Calculated properties

1. monoclinic BrCl (P2): r2SCAN+rVV10 calculated band gap 0.46 eV
2. monoclinic La2Ti2O7 (P2_1): r2SCAN calculated band gap 3.31 eV [experiment: optical gap 4.05 eV (from a Tauc plot, at an unstated temperature, by diffuse reflectance, on a powder)]
3. orthorhombic CsFeRuAs2 (Pmma): r2SCAN calculated band gap 0.00 eV
4. ZnTe, (001)-plane biaxial strain: -1.5%: GW (G₀W₀@PBE) calculated band gap 2.30 eV [experiment: unstrained ZnTe (zinc blende, F-43m): band gap 2.25 eV]
5. orthorhombic AgF4 (Cmc2_1): PBE calculated band gap 0.00 eV
6. B2 AuZn (Pm-3m), -0.8% biaxial strain in the (001) plane: PBE+SOC calculated band gap 0.00 eV [experiment: unstrained AuZn (CsCl type, Pm-3m): band gap 0 eV (a metal, no gap)]
7. SbIBr2Cl8 (P-1): HSE06 calculated band gap 2.61 eV
8. WO2Br2 (Cc): HSE06 calculated band gap 2.06 eV
9. orthorhombic Sc2InAlN4 (Cmmm), uniaxial [100] strain of +2%: HSEsol calculated band gap 1.93 eV
10. tetragonal LiMgBN2 (I-4m2): HSE06 calculated band gap 3.83 eV
11. triclinic CuVF6 (P-1): r2SCAN+U calculated band gap 1.01 eV
12. orthorhombic BaUWO7 (Cmcm): r2SCAN calculated band gap 2.17 eV
13. B3 BeSe: PBEsol calculated band gap 2.47 eV [experiment: band gap 4.3 eV (adamantine, 300 K)]
14. CaPb2F6 (P-62m): HSE06 calculated band gap 4.11 eV
15. 4H-PbI2: HSE06 calculated band gap 2.92 eV [experiment: PbI2 (P63mc): band gap 2.44 eV (nanostructure, 27 nm, band-edge photoluminescence peak wavelength)]
16. trigonal SrCd2As2 (P-3m1): GW (G₀W₀@PBE) calculated band gap 0.73 eV
17. orthorhombic Li2PdO2 (Immm), uniaxial [010] strain of -2.25%: PBE0@PBE calculated band gap 3.78 eV
18. trigonal ordered Sn0.25Si0.75 (P3m1), (0001)-plane biaxial strain: -0.8%: vdW-DF-cx calculated band gap 0.00 eV
19. orthorhombic CsCdP (Cmcm): r2SCAN+rVV10 calculated band gap 0.73 eV
20. Na2(N3)F (C2/m): HSE06 calculated band gap 5.39 eV
21. monoclinic Ge2BiSbTe5 (Cm): r2SCAN (remark: doubtful: the gap is so narrow that the bands may be crossed or inverted) calculated band gap 0.11 eV
22. monoclinic CsBiFe2O5 (P2/c): r2SCAN+U calculated band gap 2.89 eV
23. orthorhombic W2Co2CS (Pmn2_1), uniaxial [010] strain of +1%: PBE calculated band gap 0.00 eV
24. cubic Sr2YBiO6 (Fm-3m): HSE06 calculated band gap 4.06 eV